chalcopyrite CdGeAs2: calculated and measured properties

Young's modulus: calculated: DFT-PBEsol 74.9 GPa; SCAN 80.2 GPa; DFT (r2SCAN) 79.65 GPa; SevenNet-0 (machine-learned potential) 33.59 GPa; vdW-DF3-opt2 70.2 GPa; PET-OMAD-S (machine-learned potential) 68.37 GPa; optB88-vdW 64.24 GPa; PBE0 84.4 GPa; DFT-PBE 68.97 GPa; B3LYP 75.8 GPa; hybrid DFT (HSE06) 82.6 GPa; vdW-DF-cx 71.5 GPa; optB86b-vdW 70.1 GPa; vdW-DF2 55.6 GPa | measured: 74 GPa; 76 GPa; 76.2 GPa
C12: calculated: DFT-PBE 39.6 GPa; DFT (LDA) 50.79 GPa; r2SCAN+D4 48.4 GPa; DFT (r2SCAN) 46.19 GPa; revPBE+D3 48.7 GPa; r2SCAN+rVV10 49.2 GPa; PET-OMAD-S (machine-learned potential) 48.32 GPa; OFR2 49.7 GPa; vdW-DF-cx 45.9 GPa; HSEsol 51.3 GPa; r2SCAN0 50.2 GPa; hybrid DFT (HSE06) 45.5 GPa; PBE0 46.7 GPa; DFT-PBEsol 47.6 GPa | measured: 60.5 GPa (single crystal); 59.6 GPa (tetragonal, single crystal, 298 K)
Electron mass: calculated: LMBJ 0.047 m_e; r2SCAN+D4 0.03 m_e; hybrid DFT (HSE06) 0.035 m_e; r2SCAN+rVV10 0.029 m_e; mBJ 0.052 m_e | measured: 0.02 m_e
Shear modulus: calculated: hybrid DFT (HSE06) 32.4 GPa; MS2 30.8 GPa; PBE0 33.1 GPa; revPBE+D3 26.9 GPa; DFT (LDA) 31.1 GPa; DFT-PBEsol 28.9 GPa; DFT (r2SCAN) 31 GPa; vdW-DF2 21.9 GPa; r2SCANh 32.8 GPa; vdW-DF-cx 27.5 GPa; B3LYP 30.1 GPa; DFT-PBE 26.88 GPa; PET-MAD-S 1.6 (machine-learned potential) 29.64 GPa; PET-OMAD-S (machine-learned potential) 26.18 GPa | measured: 28 GPa; 29.5 GPa
Entropy at 300 K: calculated: DFT-PBEsol 150.4 J/(K mol CdGeAs2); PET-OMAD-S (machine-learned potential) 151.6 J/(K mol CdGeAs2) | measured: 164.1 J/(mol K) (standard entropy)
Lattice constant c: calculated: AM05 11.32 Å; r2SCAN+D4 11.25 Å; vdW-DF2 11.86 Å; DFT (r2SCAN) 11.3 Å; optB86b-vdW 11.35 Å; HSEsol 11.22 Å; optB88-vdW 11.43 Å; PBE0 11.31 Å; DFT-PBE 11.48 Å; hybrid DFT (HSE06) 11.31 Å; DFT (LDA) 11.22 Å; revPBE 11.56 Å; MS2 11.24 Å; DFT-PBEsol 11.32 Å | measured: 11.217 Å (tetragonal)